Experiment gives K2ReH9 (P-62m) a volume of 12.30 Å³/atom (diffraction). According to BEEF-vdW, potassium nonahydridorhenate(VII) (K₂ReH₉) (space group No. 189) has an average volume per atom of 12.6 A^3/atom. At the OFR2 level, CsScO2 (space group R-3m) shows an average volume per atom of 15.9 A^3/atom. At the LAK level, NiTa (space group No. 129) shows an average volume per atom of 14.9 A^3/atom. When Bi2Fe4O9 (Pbam) is measured, the volume is 13.43 Å³/atom (diffraction). According to hybrid DFT (HSE06), mullite-type Bi₂Fe₄O₉ has an average volume per atom of 13.7 A^3/atom. At the rev-vdW-DF2 level, TaNb3SeS11 (space group Pm) shows an average volume per atom of 18.8 A^3/atom. Experiment gives CaTiN2 (Pmmn) a volume of 13.41 Å³/atom (293 K, diffraction). According to DFT (r2SCAN), CaTiN2 (space group Pmmn) has an average volume per atom of 13.3 A^3/atom. At the DFT-PBEsol level, AgCu6Si (space group P-6m2) shows an average volume per atom of 12.1 A^3/atom. At the r2SCAN+rVV10 level, Nb₂WSe₂S₄ (space group No. 8) shows an average volume per atom of 19.9 A^3/atom. At the r2SCAN+U+rVV10 level, BiMo₂O₇ (space group No. 11) shows an average volume per atom of 13.6 A^3/atom. According to PET-OMat-S (machine-learned potential), MgCa₂Pt₂ (space group No. 71) has an average volume per atom of 22.4 A^3/atom. At the hybrid DFT (HSE06) level, CuAl2-type CuIn2 (space group I4/mcm) shows an average volume per atom of 20.0 A^3/atom. At the DFT (r2SCAN) level, Ho₂Rh₃Ge₅ (space group No. 72) shows an average volume per atom of 17.6 A^3/atom. According to DFT (r2SCAN), Sr₂Rh₄GeSb₃ (space group No. 115) has an average volume per atom of 21.2 A^3/atom. According to DFT-PBEsol, MnNi₅Cu₆ (space group No. 71) has an average volume per atom of 11.0 A^3/atom. When CsPbI3 (Pnma) is measured, the volume is 47.46 Å³/atom (295 K, diffraction). According to r2SCAN+rVV10, gamma-caesium lead iodide (space group No. 62) has an average volume per atom of 46.7 A^3/atom. According to DFT (r2SCAN), Y₃Rh₃Ga₈ (space group No. 71) has an average volume per atom of 17.8 A^3/atom.